DFT results

At the rev-vdW-DF2 level, B2 RuSc shows a volume of 16.3 Å³/atom. In the lab, it shows a volume of 16.43 Å³/atom (diffraction).
At the HSEsol level, Nb2BiKO6 (Fm-3m) shows a theoretical band gap of 0.00 eV.
According to DFT (LDA), rhombohedral AlLaO3 (+0.8% uniaxial strain along [1-100]) has a lattice constant a of 5.335 Å, a lattice constant c of 12.95 Å, a density of 6.718 g/cm³, a mean distance to the nearest neighbour of 2.003 Å, a shortest distance from La to its first shell of neighbours of 2.481 Å and a longest distance from La to its first shell of neighbours of 2.857 Å. Experiment gives unstrained AlLaO3 (perovskite, R-3c) a = 3.778 Å (pseudocubic one-formula cell). Experiment gives unstrained AlLaO3 (rhombohedral perovskite, R-3c) a density of 6.51 g/cm³.
At the r²SCAN+U level, PdNiNa2F6 (P2_1/c) shows a volume of 12.2 Å³/atom.
At the DFT (r2SCAN) level, LiAu3 (Pm-3m) shows a density of 15.23 g/cm³, a cohesive energy of 3.33 eV/atom and a states at Fermi level of 0.29 per eV per atom.
According to DFT (PBEsol), half-Heusler CoTiSb (F-43m) (-1.2% biaxial strain in the (001) plane) has a density of 7.837 g/cm³, a mean distance to the nearest neighbour of 2.506 Å, a shortest distance from Co to its first shell of neighbours of 2.506 Å, a longest distance from Co to its first shell of neighbours of 2.506 Å and a strain normal to the (001) plane of 0.804 %.
At the r²SCAN linear response, Monte Carlo level, NiRbF4 (P4/mmm) shows a Néel temperature by linear response of 45 K.
At the r²SCANh level, NaZn4AsP2 (R-3m) shows a theoretical band gap of 1.16 eV.
According to DFT (r2SCAN), Hf2NiP (P21/m) has a density of 11.53 g/cm³, an energy above competing phases of -54 meV/atom, a cohesive energy of 6.23 eV/atom and a states at Fermi level of 0.51 per eV per atom.
At the DFT (r2SCAN) level, NbInCu2Se4 (Ama2) shows a volume of 26.4 Å³/atom.
According to DFT (r2SCAN), Re2BaO8 (I-4) has an electronic permittivity of 2.75, a lowest optical vibration at Γ of 54 cm⁻¹ and a highest vibration at Γ, with the longitudinal shift of 1005 cm⁻¹.
At the DFT (r2SCAN) level, LiF (P6_3/mmc) shows a density of 2.70 g/cm³, an energy above competing phases of 45 meV/atom and a cohesive energy of 4.35 eV/atom. In experiments on LiF (Fm-3m), the cohesive energy is 854.33 kJ/mol (298.15 K, atomisation enthalpy at 298 K). In experiments on LiF (phase not stated), the density is 2.64 g/cm³ (single crystal, 4 K).